Calculated properties

* CsLiHgSe2 (C2/m): DD-PBE0 theoretical largest spacing between adjacent energy levels near the Fermi level 3.420 eV, theoretical ε(lowest unoccupied) − ε(highest occupied) 3.420 eV
* Ti2WB6 (P6/mmm): DFT (r2SCAN) absorptive part ε2 of the interband dielectric function averaged from 800 to 2500 nm 37
* Cd4Se3Te (Cmmm): DFT (LDA) formation energy -0.37 eV per atom
* Pt13B2 (P-1): DFT (r2SCAN) Fermi-level DOS including spin-orbit effects 0.62 per eV per atom, atomisation energy per atom including spin-orbit effects 5.36 eV per atom
* Zr5Ir2 (C2/c): DFT (r2SCAN) interband imaginary permittivity ε″ at 0.5 eV 78, interband imaginary permittivity ε″ at 0.75 eV 54, interband imaginary permittivity ε″ at 1 eV 42, interband imaginary permittivity ε″ at 1.25 eV 37, interband imaginary permittivity ε″ at 1.5 eV 31, interband imaginary permittivity ε″ at 2 eV 21
* Ag2HgGeS4 (Pc): DFT (r2SCAN) (remark: without LO-TO splitting) top zone-centre optical mode 379 1/cm
* Na2Au2Ba2Te3Se (P1): PET-OMat-S (machine-learned potential) formation energy -1.08 eV per atom
* 51R-carborundum: DFT (r2SCAN) static relative permittivity 10.0 [experiment: SiC (6H, P63mc): static permittivity = 9.7]
* Ag2Cr2SbS6 (C2/m): DFT (r2SCAN) D_calc 4.21 g/cm3
* amorphous Zn73Sn22In5 oxide: r2SCAN+rVV10 (remark: a learned potential made the glass) cv (harmonic, 500 K) 0.513 J/(g K), cv (harmonic, 600 K) 0.527 J/(g K)
* Ti2PdPt2 (P4/mbm): DFT (r2SCAN) real part of the dielectric constant at a wavelength of 633 nm 6.0, ε2 at 633 nm 22
* hexagonal La2O3 (P-3m1): revPBE+D3 elastic tensor component C33 128 GPa, elastic tensor component C44 62.4 GPa, elastic tensor component C66 40.0 GPa
* BiSnBS4 (P21): r2SCAN+rVV10 theoretical nonpolar reference bandgap 1.75 eV
* Ba6AuAs (P-31c): DFT (r2SCAN) Fermi-level DOS including spin-orbit effects 0.42 per eV per atom
* Y3CoAl3Ge2 (P-62m): DFT (r2SCAN) intraband plasma frequency 2.76 eV, RMS Fermi velocity 4.57 ×10⁵ m/s, ρ0λ product 30.5 ×10⁻¹⁶ Ω m², lowest plasma frequency ωp 2.56 eV, largest principal value of ωp 3.13 eV, product of bulk resistivity and mean free path (ρ0λ) along the optimal axis 23.0 ×10⁻¹⁶ Ω m²
* Au(111) on ZnWO4(010) (wolframite structure): r2SCAN+rVV10 (remark: this method failed a lab check: a work of adhesion's change between two substrates) work of separation 0.59 J/m², work of adhesion (capped at twice the metal surface energy) 0.59 J/m², Young's contact angle 121 °
* defect pyrochlore sodium tantalum oxide: DFT (PBEsol) direction-averaged hole mass mh (harmonic mean) 1.254 m0
* Cu2CdGeTe4 (I-42m), under 2 GPa pressure: DFT (LDA) (remark: without LO-TO splitting) top zone-centre optical mode 234 1/cm
* LiWN2 (P63/mmc): DFT (PBEsol) D_calc 9.59 g/cm3, energy relative to the most stable decomposition products 104 meV/atom, density of states at the Fermi energy 0.66 per eV per atom
* Ge5SiC4 (R3m): r2SCAN+rVV10 V/N 13.7 Å³ per atom
* HfMo3N4 (I4/mmm): DFT (PBEsol) lowest ω_opt(Γ) (< 0 if imaginary) -304.7 1/cm
* Ti2Nb7 (C2/m), at 2 GPa: MACE-MPA-0 (machine-learned potential) V/N 17.8 Å³ per atom
* SrAl8 (I4/mmm): DFT (r2SCAN) EFG tensor eigenvalue Vzz for Sr -2.14 ×10²¹ V/m², Sr-site field-gradient asymmetry parameter 0.00, abs(CQ) for Sr 15.8 MHz, highest nuclear quadrupole resonance frequency of strontium 2.63 MHz
* B33 ZrNi (Cmcm): r2SCAN0 lattice parameter a 3.197 angstrom, b lattice parameter 10.074 angstrom, unit-cell parameter c 4.053 angstrom [experiment: a = 3.268, b = 9.937, c = 4.101 Å (diffraction, on the paper's own axes)]
* massicot (lead monoxide), at T = 300 K: r2SCAN+rVV10 upper cut-off frequency enclosing 50% of the integrated spectral thermal conductivity κ(ω) 34 1/cm, upper cut-off frequency enclosing 90% of the integrated spectral thermal conductivity κ(ω) 258 1/cm
* Zn3CoFe8O16 (P-4m2): r2SCAN+U D_calc 5.27 g/cm3, energy relative to the most stable decomposition products 3 meV/atom
* InAl4N5 (I-4): r2SCAN+rVV10, quasi-harmonic to first order direction-averaged linear expansion coefficient αL(300 K) computed with the r2SCAN functional 3.2 ×10⁻⁶ K⁻¹, linear thermal expansivity α averaged from 300 K to 1000 K using the r2SCAN meta-GGA 5.0 ×10⁻⁶ K⁻¹, Grüneisen γ (300 K, r²SCAN) 0.79, thermal pressure coefficient αK_T at 300 K calculated with r²SCAN 1.86 MPa/K
* MgZr2Pd9 (P4/mmm): DFT (r2SCAN) abs(CQ) for Zr 0.826 MHz, highest nuclear quadrupole resonance frequency of zirconium 0.248 MHz
* a-Si0.722N0.278:H (10 at.% H, 2.243 g/cc): r2SCAN+rVV10 (remark: a learned potential made the glass) 300 K min. thermal conductivity (Cahill-Pohl) 1.2 W/(m K), Cahill-Pohl minimum thermal conductivity at high temperature 1.5 W/(m K), longitudinal speed of sound 7.71 km s⁻¹, transverse sound velocity vt 4.61 km s⁻¹
* Li3AgLu4Te8 (P-3m1): optB88-vdW (remark: doubtful: it includes the strain energy of another functional's geometry) mixing energy relative to LiLuTe2 and AgLuTe2 in the P-3m1 structure 1.553 meV/atom
* BaZnAsF (P4/nmm), Zn on Ba's site, in the growth that favours it most: r2SCAN with HSE06 band edges E_form (EF at midgap) 2.44 eV
* Ba3CaBi2O9 (P-3m1): DFT (r2SCAN) conduction-band effective mass 0.25 m0